1. GaAlP2 (P-4m2), at 4.5 GPa: r²SCAN atomic volume 19.5 Å³/atom
2. La2Zr2O5S2 (I4/mmm, no. 139): r²SCAN atomic volume 18.0 Å³/atom
3. CsUWO6 (Imma, no. 74): r²SCAN+U atomic volume 17.5 Å³/atom
4. Be2TeS (I-42d): r²SCAN atomic volume 18.2 Å³/atom
5. ScAu2Sn (P4/mmm, no. 123): AM05 atomic volume 19.0 Å³/atom
6. CuSn2SeS3 (R-3m): r²SCAN atomic volume 22.1 Å³/atom
7. Hf3SnO8 (Immm): r²SCAN atomic volume 12.5 Å³/atom
8. La3ZnO6 (Cmc21, no. 36): r²SCAN atomic volume 15.9 Å³/atom
9. Au4CaSb2 (R-3m, no. 166): GGA-PBEsol atomic volume 21.5 Å³/atom
10. SrRh2H7 (Cmmm, no. 65): r²SCAN atomic volume 8.8 Å³/atom
11. WNb3S7Te (Pm, no. 6), at 3 gigapascals: GFN1-xTB (tight binding) atomic volume 16.1 Å³/atom
12. Ag3SbS4 (Pmn21, no. 31): r²SCAN atomic volume 24.2 Å³/atom
13. Ti3Ru4Al (Pmmm): r²SCAN atomic volume 14.1 Å³/atom
14. 2H-InAs, -1.5% equibiaxial strain in (0001): GGA-PBEsol atomic volume 27.6 Å³/atom [lab value: unstrained InAs (F-43m): volume = 27.79 Å³/atom (diffraction)]
15. Cd3HgS2Te2 (R3m, no. 160): HISS+SOC atomic volume 29.6 Å³/atom
16. Sc8Te4Se3S (R-3m, no. 166): r²SCAN atomic volume 22.5 Å³/atom